Q: What does r²SCAN give for KCu3Cd(CN)6 (space group P312)?
A: The energy of formation is 0.16 eV per atom.

Task: estimate the optB88-vdW result for RhRu (space group P3̄m1).
Answer: energy of formation -0.01 eV per atom

Q: What does r2SCAN+rVV10 give for InNaS₂ (space group R3̄m)?
A: The energy of formation is -1.12 eV per atom.

Q: What does SevenNet-l3i5 (machine-learned potential) give for HfMoN2 (space group P-6m2)?
A: The energy of formation is -1.03 eV per atom.

Task: estimate the r²SCAN result for Ta₂BaSe₄ (space group Imm2).
Answer: energy of formation -1.25 eV per atom

Task: estimate the r²SCAN result for barytocalcite BaCaC₂O₆.
Answer: energy of formation -2.44 eV per atom

Q: What does vdW-DF-cx give for KRhSnBr6 (space group P1)?
A: The energy of formation is -0.85 eV per atom.

Task: estimate the r2SCAN+rVV10 result for CsBeVS4 (space group I-4).
Answer: energy of formation -1.20 eV per atom

Task: estimate the r²SCAN result for Au₁₂K₃Si₄ (space group R3m).
Answer: energy of formation -0.14 eV per atom

Q: What does GGA-PBEsol give for CsZn2As2 (space group I4/mmm)?
A: The energy of formation is -0.33 eV per atom.

Q: What does r²SCAN give for Mn₃CrSb₄ (space group P2/m)?
A: The energy of formation is -0.21 eV per atom.

As measured, LaH2 (Fm-3m) has a formation enthalpy of -207.5 kJ/mol, or -0.7169 eV/atom.
Task: estimate the r2SCAN+rVV10 result for fluorite-type LaH₂.
Answer: energy of formation -0.75 eV per atom

Task: estimate the HSE06+D3 result for GaLiSe₂ (space group I4/mcm).
Answer: energy of formation -0.93 eV per atom

Task: estimate the r²SCAN result for MoVO₅ (space group Ama2).
Answer: energy of formation -2.26 eV per atom

Task: estimate the r²SCAN result for AuNi₄Gd (space group F4̄3m).
Answer: energy of formation -0.32 eV per atom

Q: What does r²SCAN give for TaTi₆Zr (space group P6̄m2)?
A: The energy of formation is 0.08 eV per atom.